DFT results

When CsHgBr3 [P3121] is calculated with HSE06, the calculated least direct gap is 2.40 eV. As measured, CsHgBr3 (trigonal noncentrosymmetric, P32) has a band gap of 3.0 eV (powder, UV-vis diffuse reflectance).
When Cs2CdSiO4 [I-4] is calculated with r²SCAN, the volume is 18.6 Å³ per atom.
When tetragonal ZrCaLi2F8 [I-4] is calculated with HSE06, the calculated band gap is 8.61 eV.
When orthorhombic Ru3MoRb2As4 [C222] is calculated with r²SCAN, the density is 6.26 g/cm³, the cohesive energy is 4.13 eV/atom and the states at Fermi level is 0.66 per eV per atom.
We ran r2SCAN+rVV10 on tetragonal TlCsPo2 [I4/mcm] and found that its bulk modulus is 17 GPa.
When tetragonal LiBSiO4 [I-4] (+0.8% biaxial strain parallel to (001)) is calculated with PET-OMAD-S (machine-learned potential), the mean lattice thermal conductivity at 300 K is 18.71 W/(m K), the lattice thermal conductivity across the c axis at 300 K is 19.79 W/(m K), the lattice thermal conductivity along the c axis at 300 K is 16.56 W/(m K) and the mean lattice thermal conductivity at 300 K with a single isotope of each element is 19.05 W/(m K).
We ran PBE0 on zinc-blende Si0.5Ge0.5 (-1.5% biaxial strain parallel to (001)) and found that its calculated smallest direct gap is 3.572 eV.
We ran PBEsol on tetragonal Ga2CuLiTe4 [I-4] (remark: doubtful) and found that its mean electronic relative permittivity is 10.69 and its long-wavelength refractive index (mean over directions) is 3.269.
We ran r2SCAN+D4 on demicheleite-(Br) (BiSBr) and found that its magnetic moment is 0.00 μB per atom.
When monoclinic Hf2PtN2I4 [C2/m] is calculated with r2SCAN, of the electrons alone, the birefringence is 0.589 and the refractive index is 2.401.
When cubic VCsN2 [Fd-3m] is calculated with HSE06, the calculated least direct gap is 1.30 eV.
When hexagonal AuYGe [P63mc] is calculated with PBEsol, the formation energy is -0.91 eV per atom.
When orthorhombic PbNi2Tb6 [Immm] is calculated with r²SCAN, the volume is 25.9 Å³ per atom.
When rhombohedral BiFrF6 [R-3] is calculated with PBEsol, the change of the mean refractive index with pressure is 62.32 10⁻³ per GPa, the largest stress-optic coefficient is 22.59 per TPa and the largest acousto-optic figure of merit for longitudinal sound is 80.9 10⁻¹⁵ s³/kg.
We ran r²SCAN on zinc-blende Sn0.5Ge0.5 (-0.8% biaxial strain parallel to (001)) and found that its density of states within about 0.2 eV of the Fermi level is 0.013 states/eV per atom, its energy relative to the unstrained cell is 1.237 meV/atom and its mean in-plane stress, positive in tension is -0.798 GPa.
When CaMn7O12 [Im-3] is calculated with r2SCAN+U, the calculated band gap is 0.00 eV.
We ran PBEsol on trigonal Al2CaSi2 [P-3m1] (lattice parameters set to SrAl2Si2 values) and found that its density of states within about 0.2 eV of the Fermi level is 0.127 states/eV per atom.
When 4H-Ag [P63/mmc] (at 7.5 GPa) is calculated with r²SCAN, the volume is 16.3 Å³ per atom. When Ag (P63/mmc) at ambient pressure is measured, the volume is 18.04 Å³/atom (diffraction).
We ran an optimally tuned hybrid with spin-orbit coupling on paraelectric SbSI [Pnma] and found that its calculated band gap is 2.28 eV. Experiment gives it a band gap of 1.89 eV (paraelectric orthorhombic Pnma, single crystal, 300 K, optical absorption spectroscopy).
When trigonal Tc2CdO7S [P3m1] is calculated with r²SCAN, the calculated Kane energy of the transition across the least direct gap is 0.04 eV.
We ran r²SCAN on tetragonal AlGa2Li [P4/mmm] and found that its resistivity at 300 K of a square wire 8 nm wide in r2SCAN is 15.4 μΩ cm.
We ran r²SCAN on monoclinic Mo2Ce2C3 [C2/m] and found that its magnetic moment is 0.00 μB per atom.
We ran r2SCAN+rVV10 on tetragonal Al2SrTe4 [I422] and found that its hole mass in the heaviest direction is 0.72 mₑ, its holes' distance to the next band at their edge is 0.22 eV, its electrons' least distance to the next band, among the states near their edge is 1.49 eV, its holes' least distance to the next band, among the states near their edge is 0.01 eV and its complexity factor of the electrons is 1.0.
When rhombohedral HfPbO3 [R3c] is calculated with r2SCAN+rVV10, the density is 10.28 g/cm³, the energy above competing phases is 11 meV/atom and the cohesive energy is 6.48 eV/atom.
When tetragonal Al2NiRh [P4/mmm] is calculated with MACE-MPA-0 (machine-learned potential), the shear modulus (Hill average) is 86.65 GPa, the Young's modulus (Hill average) is 224.4 GPa, the elastic constant C11 is 263.7 GPa, the elastic constant C12 is 142.9 GPa, the elastic constant C13 is 140.0 GPa and the elastic constant C33 is 265.2 GPa.
When hexagonal BP [P63/mmc] is calculated with r²SCAN, the formation energy is 0.87 eV per atom. In experiments on BP (F-43m), the formation enthalpy is -115.5 kJ/mol (298 K, fluorine combustion calorimetry).
We ran r²SCAN on KMoO2N [P4mm] and found that its volume is 14.7 Å³ per atom.
We ran r2SCAN, from the optical spectrum on HfRe2 [P63/mmc] and found that its plasma energy of the free electrons is 4.23 eV.
When trigonal Bi7Se9Br3 [P3] is calculated with r2SCAN+rVV10, the magnetic moment is 0.00 μB per atom.
We ran r²SCAN on orthorhombic GaCdKS3 [P2221] and found that its formation energy is -0.89 eV per atom.
We ran PET-MAD-S 1.6 (machine-learned potential) on trigonal Zr3CN2 [P-3m1] (remark: without LO-TO splitting) and found that its highest zone-center phonon is 537 cm⁻¹.
We ran PBEsol on hexagonal MoP and found that its lowest optical phonon at the zone centre (negative if imaginary) is 410.5 cm⁻¹, its resistivity from phonons at 300 K (in the basal plane) is 11.49 μΩ cm, its resistivity from phonons at 300 K (along c) is 8.301 μΩ cm, its electron-phonon coupling constant λ is 0.266 and its electrons' mean free path at 300 K is 11.23 nm.